Simulation summary

Task: estimate the r2SCAN+rVV10 shifted to the HSE06 gap result for C24H24N2O8 in No. 2.
Answer: refractive index n (λ → ∞) 1.80, high-frequency dielectric constant ε∞ 3.25, real refractive index (589 nm) 1.88, birefringence Δn at long wavelengths 0.502, optical anisotropy Δn (589 nm) 0.624 and Abbe coefficient 12

Q: What does MACE-MPA-0 (machine-learned potential) give for Fe2AlSi in P4/mmm (-1.2% biaxial strain in the (100) plane)?
A: The strain energy is 3.894 meV/atom and the mean in-plane normal stress in the tension-positive convention is -4.877 GPa.

Q: What does r²SCAN give for MgRh2Sn in No. 225?
A: The Fermi-level density of states g(EF) in the presence of SOC is 0.39 per eV per atom.

Task: estimate the r2SCAN+rVV10 result for Pt2GaSe3 in P-3m1.
Answer: principal EFG component Vzz at the Ga site -1.19 ×10²¹ V/m², EFG asymmetry parameter η at the Ga site 0.00, absolute value of the nuclear quadrupole coupling constant of gallium 4.93 MHz, highest ν_NQR(Ga) 2.46 MHz, principal EFG component Vzz at the Se site -6.49 ×10²¹ V/m² and EFG asymmetry parameter η at the Se site 0.42

Task: estimate the r²SCAN result for Ti6FeGe2 in No. 189.
Answer: free-carrier plasma frequency 2.08 eV, Fermi velocity vF (rms) 1.87 ×10⁵ m/s, figure of merit ρ0λ 23.7 ×10⁻¹⁶ Ω m², lowest plasma frequency ωp 1.72 eV, plasma frequency along the direction where it is highest 2.65 eV and resistivity × MFP along the best axis 17.3 ×10⁻¹⁶ Ω m²

Q: What does r2SCAN+rVV10 give for La3N2Cl3 in No. 63?
A: The a-axis electron effective mass is 0.56 m_e, the electron effective mass along [010] is 1.5 m_e and the electron m* (∥ c) is 2.5 m_e.

Q: What does r²SCAN give for YPt10Bi in No. 47?
A: The avg. Im ε_inter for λ from 800 to 2500 nm is 54.

Task: estimate the r²SCAN result for ordered MgS0.25Te0.75 in No. 156.
Answer: lowest optical-branch frequency at the BZ center (negative for an imaginary mode) 32.80 1/cm

Task: estimate the r²SCAN result for Sc2CrB6 in Pbam.
Answer: volume 9.3 Å^3/atom
As measured, it has a volume of 8.91 Å³/atom (diffraction).

Task: estimate the r²SCAN result for ordered GaSb0.25As0.75 in No. 215.
Answer: temperature derivative of the energy gap at room temperature -0.30 meV/K, zero-point motion correction to the bandgap -46 meV, total bandgap shift (zero-point + thermal) at room temperature -107 meV, Eg(300 K) − Eg(0 K) -61 meV and ⟨ε∞⟩ 13.00

Q: What does r²SCAN give for TiNb3WOsB4 in No. 6?
A: The volume is 11.9 Å^3/atom.

Q: What does r²SCAN give for Rh2Cu in No. 12?
A: The on-site magnetic moment m_Cu is 0.09 Bohr magnetons.

Q: What does r2SCAN+rVV10 give for Mg (10-10) on top of Ga2Te5 (121), fit 3?
A: The shortest distance across the interface is 2.74 Å and the interface dipole potential step ΔV is -1.03 eV.

Task: estimate the r²SCAN result for RbAu(SeO4)2 in No. 12 (temperature: 300 K).
Answer: lattice thermal conductivity along the a axis 0.59 W/m·K and κL,c 0.39 W/m·K

Q: What does r2SCAN+rVV10 give for MnPo2 in No. 164?
A: The single-layer E_vac − E_VBM (E_vac − EF for a metal) is 4.59 eV, the vacuum-level shift from one side of a freestanding layer to the other is 0.00 eV, the calculated band gap increase from bulk to freestanding monolayer is 0.00 eV, the isolated-layer net areal moment density m/A is 25.0 μB per nm² and the energy per unit area required to peel a layer from the bulk is 27.7 meV/Å^2.

Task: estimate the r²SCAN result for the (0001) Na2MgSn surface in No. 194 (terminated by Na over MgSn).
Answer: isotropic surface stress f (tensile positive) 0.4 N/m

Task: estimate the r2SCAN+rVV10 result for ordered Ba0.5Ca0.5Se in No. 160.
Answer: valence-band separation Ev1 − Ev2 0.24 eV

Task: estimate the r2SCAN+rVV10 result for CsAgCl2 in P4/nmm.
Answer: dω_max/dP 14.4 cm-1/GPa, Gruneisen parameter of the highest phonon mode 1.40, lowest Grüneisen parameter among modes from 50 cm-1 upward 0.8 and bulk modulus (K) 23 GPa

Q: What does HSE give for Na2LiNpCl8 in No. 10?
A: The calculated energy band gap is 1.37 eV.

Q: What does r2SCAN+U give for MgFeP2O7 in P-1?
A: The Fe 3d electron count per atom (filled states) is 6.2, the VBM-referenced center of mass of the occupied Fe 3d partial DOS is -3.16 eV, the P 3p electron count per atom (filled states) is 1.1, the VBM-referenced center of mass of the occupied P 3p partial DOS is -6.90 eV, the O 2p electron count per atom (filled states) is 5.1 and the VBM-referenced center of mass of the occupied O 2p partial DOS is -4.54 eV.

Task: estimate the r2SCAN+rVV10 result for Ni12AlSb3 in No. 123 (using the Ni12AlAs3 cell parameters).
Answer: near-Fermi-level density of states (DOS, window half-width ≈ 0.4 eV) 0.572 states/eV per atom

Task: estimate the HSE result for a random alloy of ZnTi0.25Ge0.75O3 in R-3.
Answer: calculated SOC-corrected band gap 4.74 eV, calculated smallest direct gap 4.98 eV and calculated band-gap bowing -0.47 eV

Task: estimate the r2SCAN+rVV10 result for FrRbH2Cl4 in No. 97.
Answer: basal-plane hole effective mass 1.9 m_e and hole effective mass along c 9.1 m_e

Q: What does r²SCAN give for MoCo3Ga2 in No. 123?
A: The C11 is 271 GPa, the C12 is 85.0 GPa, the C13 is 150 GPa, the C33 is 253 GPa, the C44 is 142 GPa and the C66 is 113 GPa.

Q: What does HSE12s give for IrOI2 in Immm?
A: The calculated energy band gap is 0.00 eV.

Task: estimate the r2SCAN+U result for BaGaUO5 in No. 15.
Answer: principal EFG component Vzz at the Ba site 19.6 ×10²¹ V/m², EFG asymmetry parameter η at the Ba site 0.40, absolute value of the nuclear quadrupole coupling constant of barium 112 MHz, highest ν_NQR(Ba) 57.5 MHz, principal EFG component Vzz at the Ga site 1.99 ×10²¹ V/m² and EFG asymmetry parameter η at the Ga site 0.64

Task: estimate the r²SCAN result for AgAl2AsSe2 in No. 119.
Answer: calculated density 4.541 g/cm^3, mean nearest-neighbour distance 2.466 Å, a-axis lattice constant 3.976 Å, c-axis length 18.26 Å and average distance from the Al site to its 4 nearest neighbors 2.434 Å

Task: estimate the r²SCAN result for KAgPO4 in No. 33.
Answer: magnetization M 0.00 μ_B/atom

Q: What does r2SCAN+rVV10 give for Rb2AgU2S6 in No. 12?
A: The principal EFG component Vzz at the Rb site is -5.95 ×10²¹ V/m², the EFG asymmetry parameter η at the Rb site is 0.42, the absolute value of the nuclear quadrupole coupling constant of rubidium is 19.2 MHz, the highest ν_NQR(Rb) is 9.88 MHz, the principal EFG component Vzz at the Ag site is 3.26 ×10²¹ V/m² and the EFG asymmetry parameter η at the Ag site is 0.71.

Task: estimate the r2SCAN+rVV10 result for ordered Hf0.5Zr1.5C in No. 166.
Answer: calculated energy band gap 0.00 eV

Task: estimate the r2SCAN+U result for CoW7(P2O7)8 in No. 2 (remark: the magnetic order is undecided).
Answer: magnetization M 0.19 μ_B/atom

Task: estimate the GGA-PBEsol result for Au4CuBi4 in No. 121.
Answer: calculated energy band gap 0.00 eV